Computed values

Calculations on Sn₃ZnPt₄Y₂ (space group P-4m2) with DFT-r2SCAN yield an energy above hull of 123 meV/atom, a cohesive energy of 5.06 eV/atom, a states at Fermi level of 0.48 per eV per atom, an unenhanced Sommerfeld coefficient of 11.3 mJ/(mol K²), a density of 11.03 g/cm³ and a formation energy with spin-orbit coupling of -0.811 eV/atom. With DFT-r2SCAN, we obtain for Sc3IrZn8 (space group R3m) an energy above hull of 52 meV/atom, a cohesive energy of 2.99 eV/atom, a states at Fermi level of 0.36 per eV per atom, an unenhanced Sommerfeld coefficient of 10.3 mJ/(mol K²), a density of 7.62 g/cm³ and a formation energy with spin-orbit coupling of -0.408 eV/atom. With r2SCAN+U, we obtain for La11V4O26 (space group P-1) an energy above hull of 0.0 meV/atom, a states at Fermi level of 0.22 per eV per atom, an unenhanced Sommerfeld coefficient of 21.3 mJ/(mol K²) and a density of 5.43 g/cm³. Calculations on Zn₁₁Ba₃ (space group Immm) with DFT-r2SCAN yield an energy above hull of 62 meV/atom, a cohesive energy of 1.78 eV/atom, a states at Fermi level of 0.49 per eV per atom, an unenhanced Sommerfeld coefficient of 16.2 mJ/(mol K²) and a density of 5.95 g/cm³. With r2SCAN+rVV10, we obtain for BiCdSb (space group C2) an energy above hull of 103 meV/atom, a cohesive energy of 2.18 eV/atom, a states at Fermi level of 0.10 per eV per atom, an unenhanced Sommerfeld coefficient of 0.72 mJ/(mol K²), a density of 7.98 g/cm³ and a formation energy with spin-orbit coupling of 0.057 eV/atom. Calculations on TaMo2Te6 (space group C2/m) with r2SCAN+rVV10 yield an energy above hull of 60 meV/atom, a cohesive energy of 4.22 eV/atom, a states at Fermi level of 0.21 per eV per atom, an unenhanced Sommerfeld coefficient of 4.50 mJ/(mol K²), a density of 7.94 g/cm³ and a formation energy with spin-orbit coupling of -0.282 eV/atom. With DFT-r2SCAN, we obtain for Au₂Pt₃La (space group P6/mmm) an energy above hull of 47 meV/atom, a cohesive energy of 5.34 eV/atom, a states at Fermi level of 0.45 per eV per atom, an unenhanced Sommerfeld coefficient of 6.36 mJ/(mol K²), a density of 15.83 g/cm³ and a formation energy with spin-orbit coupling of -0.694 eV/atom. With DFT-r2SCAN, we obtain for IrRh₃La₂Si₄ (space group P-4m2) an energy above hull of 0.0 meV/atom, a cohesive energy of 6.13 eV/atom, a states at Fermi level of 0.47 per eV per atom, an unenhanced Sommerfeld coefficient of 11.2 mJ/(mol K²), a density of 8.39 g/cm³ and a formation energy with spin-orbit coupling of -1.129 eV/atom. Calculations on A15 Mo₃Ge with DFT-r2SCAN yield an energy above hull of 0.0 meV/atom, a cohesive energy of 5.35 eV/atom, a states at Fermi level of 0.46 per eV per atom, an unenhanced Sommerfeld coefficient of 4.32 mJ/(mol K²) and a density of 9.96 g/cm³. When Mo3Ge (Pm-3n) is measured, the density is 9.7 g/cm³ (cubic). With DFT-r2SCAN, we obtain for In₄IrRh₃ (space group P4/mmm) an energy above hull of 19 meV/atom, a cohesive energy of 4.56 eV/atom, a states at Fermi level of 0.28 per eV per atom, an unenhanced Sommerfeld coefficient of 5.28 mJ/(mol K²), a density of 12.07 g/cm³ and a formation energy with spin-orbit coupling of -0.422 eV/atom. Calculations on SnNdLi (space group P6₃mc) with DFT-r2SCAN (remark: 4f levels left out) yield an energy above hull of 0.0 meV/atom, a states at Fermi level of 0.17 per eV per atom, an unenhanced Sommerfeld coefficient of 1.17 mJ/(mol K²), a density of 5.92 g/cm³ and a formation energy with spin-orbit coupling of -0.772 eV/atom. With DFT-r2SCAN, we obtain for MgNi4Rh (space group F-43m) an energy above hull of 111 meV/atom, a cohesive energy of 4.34 eV/atom, a states at Fermi level of 1.27 per eV per atom, an unenhanced Sommerfeld coefficient of 18.00 mJ/(mol K²) and a density of 8.21 g/cm³. Calculations on InZnCuNb (space group Pmmm) with DFT-r2SCAN yield an energy above hull of 81 meV/atom, a cohesive energy of 3.60 eV/atom, a states at Fermi level of 0.39 per eV per atom, an unenhanced Sommerfeld coefficient of 3.68 mJ/(mol K²) and a density of 8.66 g/cm³. Calculations on ordered Ti₂Ge₀.₅Si₀.₅N (space group P-6m2) with DFT-r2SCAN yield an energy above hull of 44 meV/atom, a cohesive energy of 5.91 eV/atom, a states at Fermi level of 0.41 per eV per atom, an unenhanced Sommerfeld coefficient of 3.88 mJ/(mol K²) and a density of 5.32 g/cm³. With r2SCAN+rVV10, we obtain for AuBiPb₂Te₂S₃ (space group Pmmn) an energy above hull of 0.0 meV/atom, a cohesive energy of 3.41 eV/atom, a states at Fermi level of 0.07 per eV per atom, an unenhanced Sommerfeld coefficient of 1.53 mJ/(mol K²), a density of 8.16 g/cm³ and a formation energy with spin-orbit coupling of -0.349 eV/atom. In experiments on it, the density is 8.347 g/cm³ (buckhornite, orthorhombic, calculated from X-ray cell). With r2SCAN+rVV10, we obtain for W3Te4 (space group R-3) an energy above hull of 43 meV/atom, a cohesive energy of 5.08 eV/atom, a states at Fermi level of 0.33 per eV per atom, an unenhanced Sommerfeld coefficient of 5.46 mJ/(mol K²), a density of 9.81 g/cm³ and a formation energy with spin-orbit coupling of -0.043 eV/atom. Calculations on Sn₂Ga₄In₃ (space group P-1) with DFT-r2SCAN yield an energy above hull of 101 meV/atom, a cohesive energy of 2.68 eV/atom, a states at Fermi level of 0.38 per eV per atom, an unenhanced Sommerfeld coefficient of 8.01 mJ/(mol K²), a density of 6.62 g/cm³ and a formation energy with spin-orbit coupling of 0.102 eV/atom. Calculations on Ba2Ca7 (space group P-31m) with DFT-r2SCAN yield an energy above hull of 33 meV/atom, a cohesive energy of 2.04 eV/atom, a states at Fermi level of 1.20 per eV per atom, an unenhanced Sommerfeld coefficient of 25.47 mJ/(mol K²) and a density of 2.15 g/cm³. With DFT-r2SCAN, we obtain for Sc2Fe5AlB2 (space group P4/mbm) an energy above hull of 159 meV/atom, a cohesive energy of 4.97 eV/atom, a states at Fermi level of 0.48 per eV per atom, an unenhanced Sommerfeld coefficient of 11.2 mJ/(mol K²) and a density of 5.81 g/cm³. With DFT-r2SCAN, we obtain for Al₃NiMg₂ (space group P6₃/mmc) an energy above hull of 23 meV/atom, a cohesive energy of 3.40 eV/atom, a states at Fermi level of 0.29 per eV per atom, an unenhanced Sommerfeld coefficient of 4.14 mJ/(mol K²) and a density of 3.22 g/cm³. Calculations on LaCoGe3 (space group Cmmm) with DFT-r2SCAN yield an energy above hull of 67 meV/atom, a cohesive energy of 4.56 eV/atom, a states at Fermi level of 0.47 per eV per atom, an unenhanced Sommerfeld coefficient of 5.55 mJ/(mol K²) and a density of 7.11 g/cm³. Measurements on LaCoGe3 (I4mm) find a Sommerfeld coefficient of 4.4 mJ/(mol K²). Calculations on PtSr (space group P6₃/mmc) with DFT-r2SCAN yield an energy above hull of 0.0 meV/atom, a cohesive energy of 4.64 eV/atom, a states at Fermi level of 0.31 per eV per atom, an unenhanced Sommerfeld coefficient of 1.44 mJ/(mol K²), a density of 8.53 g/cm³ and a formation energy with spin-orbit coupling of -0.844 eV/atom. With DFT-r2SCAN, we obtain for TiZrGe (space group I4/mmm) an energy above hull of 6 meV/atom, a cohesive energy of 5.58 eV/atom, a states at Fermi level of 0.45 per eV per atom, an unenhanced Sommerfeld coefficient of 3.18 mJ/(mol K²) and a density of 6.41 g/cm³. Calculations on CuTi2S4 (space group C2/m) with DFT-r2SCAN yield an energy above hull of 64 meV/atom, a cohesive energy of 4.88 eV/atom, a states at Fermi level of 0.54 per eV per atom, an unenhanced Sommerfeld coefficient of 8.89 mJ/(mol K²) and a density of 4.03 g/cm³. When CuTi2S4 (Fd-3m) is measured, the Sommerfeld coefficient is 23.87 mJ/(mol K²) (below 10 K, by relaxation calorimetry, on a polycrystal). With DFT-r2SCAN, we obtain for Mg6AuIn (space group P-6m2) an energy above hull of 48 meV/atom, a cohesive energy of 2.24 eV/atom, a states at Fermi level of 0.30 per eV per atom, an unenhanced Sommerfeld coefficient of 5.68 mJ/(mol K²), a density of 4.67 g/cm³ and a formation energy with spin-orbit coupling of -0.232 eV/atom. With DFT-r2SCAN, we obtain for Ru₅V₄Li (space group P4/mmm) an energy above hull of 37 meV/atom, a cohesive energy of 5.45 eV/atom, a states at Fermi level of 0.64 per eV per atom, an unenhanced Sommerfeld coefficient of 15.1 mJ/(mol K²) and a density of 9.05 g/cm³. Calculations on Zn₂AgBa₆ (space group Immm) with DFT-r2SCAN yield an energy above hull of 50 meV/atom, a cohesive energy of 2.11 eV/atom, a states at Fermi level of 0.69 per eV per atom, an unenhanced Sommerfeld coefficient of 14.58 mJ/(mol K²) and a density of 4.47 g/cm³. Calculations on In₁₄Pt₁₁Ce₆ (space group C2/m) with DFT-r2SCAN yield an energy above hull of 40 meV/atom, a cohesive energy of 4.71 eV/atom, a states at Fermi level of 0.60 per eV per atom, an unenhanced Sommerfeld coefficient of 43.7 mJ/(mol K²), a density of 11.33 g/cm³ and a formation energy with spin-orbit coupling of -0.823 eV/atom. With DFT-r2SCAN, we obtain for In₅Rh₂ (space group C2/m) an energy above hull of 57 meV/atom, a cohesive energy of 3.62 eV/atom, a states at Fermi level of 0.28 per eV per atom, an unenhanced Sommerfeld coefficient of 4.62 mJ/(mol K²) and a density of 9.10 g/cm³. With DFT-r2SCAN, we obtain for Al₂Zn₁₅Ca₂ (space group R-3m) an energy above hull of 18 meV/atom, a cohesive energy of 1.97 eV/atom, a states at Fermi level of 0.22 per eV per atom, an unenhanced Sommerfeld coefficient of 9.9 mJ/(mol K²) and a density of 6.11 g/cm³. Calculations on Pd8Bi2P (space group Immm) with DFT-r2SCAN yield an energy above hull of 43 meV/atom, a cohesive energy of 4.01 eV/atom, a states at Fermi level of 0.37 per eV per atom, an unenhanced Sommerfeld coefficient of 9.7 mJ/(mol K²), a density of 11.62 g/cm³ and a formation energy with spin-orbit coupling of -0.264 eV/atom. With DFT-r2SCAN, we obtain for NbTi₄N₂ (space group R-3m) an energy above hull of 81 meV/atom, a cohesive energy of 6.13 eV/atom, a states at Fermi level of 0.55 per eV per atom, an unenhanced Sommerfeld coefficient of 9.10 mJ/(mol K²) and a density of 5.58 g/cm³.